## Ti2YC2 (P-3m1, No. 164)
DFT (r2SCAN) results
volume: 15 Å³/atom

## ErKSe2 (R-3m, No. 166)
DFT (PBE) results
volume: 29 Å³/atom

## Cu3La2CaSi3 (P-6m2, No. 187)
DFT (r2SCAN) results
volume: 21 Å³/atom

## Ir4CaLiB4 (F222, No. 22)
DFT (r2SCAN) results
volume: 14 Å³/atom

## Pt2FeMn (P4/mmm, No. 123)
r2SCAN+rVV10 results
volume: 14 Å³/atom

## KGaC2N4 (C2/m, No. 12)
DFT (r2SCAN) results
volume: 13 Å³/atom

## Ti2CSn MAX phase (P63/mmc), +1% uniaxial strain along [0001]
DFT (PBEsol) results
volume: 15 Å³/atom

## Ru3TiZr2Sb3 (I-4m2, No. 119)
DFT (r2SCAN) results
volume: 20 Å³/atom

## zinc-blende GaAs (F-43m), at 1.5 GPa
DFT (r2SCAN) results
volume: 22 Å³/atom
experimental value: GaAs (F-43m) at ambient pressure: volume 22.59 Å³/atom (diffraction)

## LuCuS2 (Pnma)
r2SCAN+D4 results
volume: 19 Å³/atom
experimental value: volume 20.06 Å³/atom (diffraction)

## Cu2SiTe3 (C222, No. 21)
DFT (r2SCAN) results
volume: 26 Å³/atom

## elemental tantalum (Ta) (Im-3m, No. 229), -0.5% biaxial strain in the (001) plane
DFT (PBEsol) results
volume: 18 Å³/atom
experimental value: unstrained Ta (Im-3m): volume 18.06 Å³/atom (diffraction)